{"formula": "Mg2InMoO6", "sg": "P1", "xc": "r²SCAN+U", "shear modulus [GPa]": 77.8, "Young's modulus [GPa]": 201, "Poisson ratio": 0.29, "density [g/cm³]": 5.31, "hydrostatic bulk modulus [GPa]": 162, "universal anisotropy index": 0.12}
{"formula": "cubic Cd3BeS4", "sg": "P-43m", "case": "Li on the Be site", "xc": "hybrid DFT (HSE06)", "transition level above valence band (+1/-1) [eV]": 0.37, "transition level below conduction band (+1/-1) [eV]": 2.38}
{"formula": "tetragonal AgAuF4", "sg": "I4/mcm", "xc": "GW (G₀W₀@r²SCAN)", "calculated band gap [eV]": 2.9}
{"formula": "triclinic BaAu2SiSe3S", "sg": "P1", "case": "valence-band holes", "xc": "r²SCAN + SOC", "remark": "The undoped crystal's own electrons and holes change the coefficient by 10 μV/K or more up to 10¹⁸ per cm³ at 900 K, and the second set's often at heavier doping and lower temperature too. Those values hang on the gap, and on giving electrons and holes the same relaxation time. r2SCAN usually makes a gap too narrow. HSE06 gives these bands a gap of 1.41 eV", "Seebeck coefficient at 600 K (doping 1e+18 per cm³) [μV/K]": 507, "Seebeck coefficient at 600 K (doping 1e+19 per cm³) [μV/K]": 310, "Seebeck coefficient at 600 K (doping 1e+20 per cm³) [μV/K]": 131}
{"formula": "cubic Cu2O", "sg": "Pn-3m", "case": "Zn on the Cu site complexed with Cl on the O site", "xc": "hybrid DFT (HSE06)", "remark": "the host may rearrange around Cl_O–Zn_Cu(-1); the host may rearrange around Cl_O–Zn_Cu(-2)", "transition level above valence band (-1/-2) [eV]": 1.99, "transition level below conduction band (-1/-2) [eV]": 0.04}
{"formula": "hexagonal HfMnGe", "sg": "P-62m", "xc": "hybrid DFT (HSE06)", "magnetic moment [μB per atom]": 1.0}
{"formula": "Y4PtZn2Al", "sg": "R-3m", "xc": "DFT (r2SCAN)", "resistivity times mean free path along worst axis [×10⁻¹⁶ Ω m²]": 21.2}
{"formula": "cubic ordered W0.25Mo0.75", "sg": "Fm-3m", "xc": "r²SCAN+DMFT at 600 K with a fixed double counting", "magnetic ions' share of the states at the poorer edge of the gap by DMFT, taken as 0 if there is no gap or a wide band sets it [%]": 0.00}
{"formula": "tetragonal In2AlSb3", "sg": "I-4m2", "case": "C on the Sb site, 4f site at (0, 0.5, 0.58), at the chemical potential limit giving the lowest defect formation energy", "xc": "r²SCAN+rVV10 with HSE06 band edges", "formation energy with Fermi level at valence band top (charge 0) [eV]": 2.99, "formation energy with Fermi level at valence band top (charge -1) [eV]": 3.01}
{"formula": "monoclinic Sc3Rb2CuO6", "sg": "C2/m", "xc": "SevenNet-l3i5 (machine-learned potential)", "shear modulus (Hill average) [GPa]": 30.58, "Young's modulus (Hill average) [GPa]": 80.96, "highest zone-centre vibration of the computed cell [cm⁻¹]": 555.3, "Poisson's ratio (Hill average)": 0.324, "longitudinal speed of sound in a polycrystal [km/s]": 5.190, "transverse speed of sound in a polycrystal [km/s]": 2.649}
{"formula": "ZrGeO4", "sg": "I41/amd", "xc": "hybrid DFT (HSE06)", "calculated band gap [eV]": 6.3}
{"formula": "tetragonal SrScPt2Al", "sg": "I-4m2", "xc": "DFT (r2SCAN)", "wavelength (dip in reflectance) [nm]": 420, "reflectance (dip in reflectance) [%]": 36}
{"formula": "rhombohedral ordered Ba0.25Ca0.75Ge2", "sg": "R32", "xc": "DFT-PBEsol", "lowest optical phonon at the zone centre (negative if imaginary) [cm⁻¹]": -38.61}
{"formula": "Hf3NiGe3", "sg": "C2/m", "xc": "hybrid DFT (HSE06)", "calculated band gap [eV]": 0.0}
{"formula": "hexagonal Y3Mg3RhPt2", "sg": "P-62m", "xc": "DFT (r2SCAN)", "shear modulus [GPa]": 29.0, "Young's modulus [GPa]": 78.5, "Poisson ratio": 0.35, "density [g/cm³]": 7.29, "hydrostatic bulk modulus [GPa]": 89.2, "universal anisotropy index": 0.26}
{"formula": "trigonal SrRhRuO6", "sg": "P312", "xc": "DFT (r2SCAN)", "remark": "may be too low, without LO-TO splitting", "highest phonon frequency [cm-1]": 654}
{"formula": "cubic MoMnFe2", "sg": "F-43m", "xc": "DFT (r2SCAN)", "interband ε2 (3 eV)": 26, "interband ε2 (5 eV)": 9.9}
{"formula": "hexagonal WSe2", "sg": "P-6m2", "case": "+3.6% [11-20]/[1-100] shear strain", "xc": "rev-vdW-DF2", "calculated band gap [eV]": 1.0, "observed": "unstrained WSe2 (P63/mmc): band gap 1.23 eV"}
{"formula": "monoclinic Ag2HgICl3", "sg": "Cm", "xc": "r²SCAN+rVV10", "nearest neighbours (Hg–Cl) [Å]": 2.44, "nearest neighbours (Ag–Cl) [Å]": 2.58, "nearest neighbours (Hg–I) [Å]": 2.69}
{"formula": "ZrNbC2", "sg": "P4/mmm", "xc": "DFT (r2SCAN)", "plasma frequency [eV]": 5.95, "rms Fermi velocity [×10⁵ m/s]": 7.45, "resistivity times mean free path [×10⁻¹⁶ Ω m²]": 10.5, "lowest plasma frequency [eV]": 5.72, "highest plasma frequency [eV]": 6.38, "resistivity times mean free path along best axis [×10⁻¹⁶ Ω m²]": 9.37}
{"formula": "triclinic Ra2Fe(HP2O7)(P2O7)", "sg": "P1", "xc": "r²SCAN+U", "mean spins with what they induce (Fe) [μB]": 5}
{"formula": "orthorhombic Sr3Mn2AmO8", "sg": "Amm2", "xc": "r²SCAN+U", "site moments (Am) [μB]": 5.47}
{"formula": "hexagonal CaSc5Al3", "sg": "P6_3/mcm", "xc": "DFT (r2SCAN)", "states at the Fermi level per eV per atom of its element (Ca 3d)": 0.27, "states at the Fermi level per eV per atom of its element (Sc 3d)": 1.05, "states at the Fermi level per eV per atom of its element (Al 3p)": 0.17}
{"formula": "rhombohedral InGe6Te8", "sg": "R-3", "xc": "rev-vdW-DF2", "density of states within about 0.4 eV of the Fermi level [states/eV per atom]": 0.346}